Formula & Symmetry & experimental value & Functional & Atomic volume [Å3/atom] \\
\hline
zinc-blende AlAs & F-43m & volume = 22.67 Å³/atom (diffraction) & GFN1-xTB (tight binding) & 21.7 \\
ilmenite-type ZnTiO$_{3}$ & - & - & DFT (PBEsol) & 10.3 \\
Ag2RuO2(AsO4) & P-1 & - & r2SCAN meta-GGA & 13.6 \\
orthorhombic LiMgAs & Pnma & - & PBE+D3(BJ) & 19.2 \\
monoclinic LiOsO$_{4}$ & C2/m & - & r2SCAN meta-GGA & 10.9 \\
L21 HfPd$_{2}$Ga & - & - & DFT (PBEsol) & 15.9 \\
tetragonal TaAs & I4$_{1}$md & - & DFT-LDA & 16.7 \\
tetragonal CuMnVS$_{4}$ & P$\bar{4}$2c & - & r2SCAN meta-GGA & 25.2 \\